r2SCAN shifted to the HSE06 gap predicts that the potassium mercury fluoride K$_2$HgF$_6$ in P$\bar{3}$m1 has a calculated absorption threshold measured from the band-gap energy of 0.09 eV, a photon energy at which the direct absorption coefficient reaches 10 μm⁻¹ of 2.64 eV, an α$_{dir}$(589 nm) of 0.00 per μm and an ideal solar cell efficiency for a 0.5 μm thick absorber with direct absorption only of 10.4 %.
r2SCAN+rVV10 gives FeC$_4$PH$_{12}$Br$_4$ in F$\bar{4}$3m a main component V$_{zz}$ of the EFG tensor at H of 2.76 ×10²¹ V/m², a H-site field-gradient asymmetry parameter of 0.03, an absolute value of eQV_zz/h at the hydrogen nucleus of 0.190 MHz, a highest nuclear quadrupole resonance frequency of hydrogen of 0.144 MHz, a main component V$_{zz}$ of the EFG tensor at Br of 19.6 ×10²¹ V/m² and a Br-site field-gradient asymmetry parameter of 0.01.
r2SCAN with spin–orbit coupling predicts that holes in ZnInGaTeS$_3$ in P1 has a S at carrier concentration 1e+18 cm⁻³ and T = 300 K of 559 uV/K, a S at carrier concentration 1e+19 cm⁻³ and T = 300 K of 365 uV/K, a S at carrier concentration 1e+20 cm⁻³ and T = 300 K of 200 uV/K and a S at carrier concentration 1e+21 cm⁻³ and T = 300 K of 78 uV/K.
HSE06 with spin–orbit coupling predicts that ScSbSe3 in P21/m has a σ/τ in the direction of maximum conductivity at zero doping and T = 600 K of 0.00021 ×10¹⁸ per Ω m s, a σ/τ in the direction of maximum conductivity at zero doping and T = 900 K of 0.012 ×10¹⁸ per Ω m s, an electrical conductivity divided by relaxation time (undoped, second-best conducting axis, 600 K) of 0.00019 ×10¹⁸ per Ω m s, an electrical conductivity divided by relaxation time (undoped, second-best conducting axis, 900 K) of 0.0094 ×10¹⁸ per Ω m s, an undoped σ/τ along the least conducting axis at 600 K of 8e-05 ×10¹⁸ per Ω m s and an undoped σ/τ along the least conducting axis at 900 K of 0.0039 ×10¹⁸ per Ω m s.
SG4 gives the gallium tantalum oxide GaTaO$_4$ in Cmmm a bulk modulus B$_0$ of 204 GPa.
r²SCAN gives perovskite DyGaO$_3$ a Fröhlich α (electrons) of 1.71, a conduction-band polaron binding energy of 125 meV, a polaron effective mass m*$_p$ (electron) of 0.61 m_0 and a mean longitudinal optical phonon energy of 72 meV.
r2SCAN+rVV10+SOC predicts that a sheet of 14H-PbI2 in P3m1 (4 layers) has a cleavage energy E$_{cl}$ of 0.2 J m⁻².
r²SCAN predicts that the bismuth copper oxide BiCuO$_2$ in P6$_3$/mmc (same cell size and shape as YCuO$_2$) has a softest optical mode frequency at q = 0 (negative if unstable) of -28.41 1/cm.
r²SCAN predicts that the manganese gallium boride MnGaB in Cmcm has a mass per unit volume of 6.86 g/cm³, an energy above the convex hull of competing phases of 157 meV/atom, a cohesive energy per atom of 4.24 eV per atom and a density of states at the Fermi level of 0.27 per eV per atom.
r2SCAN+rVV10 and r2SCAN gives CdZnTeSe in I2$_1$2$_1$2$_1$ a largest thickness-shear coupling k² of 0.3 %, a maximum clamped-film piezoelectric constant e$_{31}$,f of 0.09 C/m2 and a max. energy harvesting FoM of 0.09 GPa.
PBEsol gives La$_3$Y$_3$Li$_3$Mg$_2$Al in Imm2 a softest optical mode frequency at q = 0 (negative if unstable) of 46.60 1/cm.
r2SCAN+rVV10 predicts that the (11-1) surface of LaCuTeSe in P21/c (ending in Te over Cu) has a specific surface energy of 0.6 J m⁻².
r2SCAN shifted to the HSE06 gap gives Ag2GeO3 in P212121 a calculated absorption threshold measured from the band-gap energy of 0.03 eV, a photon energy at which the direct absorption coefficient reaches 10 μm⁻¹ of 3.46 eV, an α$_{dir}$(589 nm) of 3.4 per μm and an ideal solar cell efficiency for a 0.5 μm thick absorber with direct absorption only of 30.7 %.
r²SCAN gives BaPdZnIn in R3m a plasma frequency of 4.27 eV, an RMS Fermi velocity of 7.40 ×10⁵ m/s, a λ × ρ$_0$ of 22.2 ×10⁻¹⁶ Ω m², a plasma frequency along the direction where it is lowest of 2.16 eV, a largest principal plasma frequency of 5.00 eV and a resistivity × MFP along the best axis of 16.8 ×10⁻¹⁶ Ω m².
r2SCAN with spin–orbit coupling gives ErB2C2 in No. 127 (remark: The undoped crystal's own electrons and holes change the coefficient by 10 μV/K or more up to 10²¹ per cm³ at 300 K, up to 10²¹ at 600 K and up to 10²¹ at 900 K, and the second set's often at heavier doping and lower temperature too. Those values, of which some even have their sign reversed, hang on the overlap, and on giving electrons and holes the same relaxation time. r2SCAN can close a real gap. In the DFT code and without spin-orbit coupling, HSE06 gives these bands no gap) a S (undoped, 300 K) of -6 uV/K, a S (undoped, 600 K) of -10 uV/K and a S (undoped, 900 K) of -13 uV/K.
PBEsol gives wurtzite ZnTe in P6$_3$mc (+1.5% uniaxial strain parallel to [11$\bar{2}$0]) a softest optical mode frequency at q = 0 (negative if unstable) of 43.87 1/cm, a lattice thermal conductivity at 300 K, averaged over x, y and z of 16.55 W/(m K), a κ$_L$ perpendicular to c at 300 K of 16.41 W/(m K), a c-axis lattice thermal conductivity at 300 K of 16.82 W/(m K) and a directionally averaged lattice thermal conductivity at 300 K without isotope scattering of 17.13 W/(m K). When unstrained ZnTe (F-43m) is measured, the thermal conductivity is 0.18 W/(cm K) (300 K, lattice part) and the thermal conductivity is 18 W/(m K) (300 K).
r2SCAN+rVV10 predicts that C14H13AgN2O10 in P-1 has an electron m* (∥ b) of 2.8 m_0.
HSE06 gives Ta$_2$Pt intermetallic in I4/mmm an E$_{form}$ of -0.5 eV per atom.
r2SCAN+D4 gives the (100) facet of BiHgO$_2$Cl in P2$_1$/m a specific surface energy of 0.3 J m⁻².
r2SCAN+rVV10 gives the (321) surface of Sb4Si3O12 in I-43d (remark: may be polar) a specific surface energy of 1.1 J m⁻².
LDA predicts that NiSiP$_2$ in P3m1 has a density of states within about 0.2 eV of the Fermi energy of 0.366 states/eV per atom and a mean Fermi velocity ⟨v$_F$⟩ of 5.703 10⁵ m/s.
r²SCAN predicts that CeRh$_2$ intermetallic in Fd$\bar{3}$m has a Bader partial charge averaged over Ce sites of 1.34 e and a Bader partial charge averaged over Rh sites of -0.67 e.
rVV10 gives the tin zinc oxide Sn$_3$ZnO$_4$ in Amm2 (-3% (001) biaxial strain) an energy relative to the unstrained structure of 16.80 meV/atom and a mean in-plane normal stress in the tension-positive convention of -5.092 GPa.
r2SCAN0 gives Ba2Sn3O8 in P21/m a calculated direct band gap of 4.80 eV, a mass per unit volume of 5.41 g/cm³ and an energy above the convex hull of competing phases of 204 meV/atom.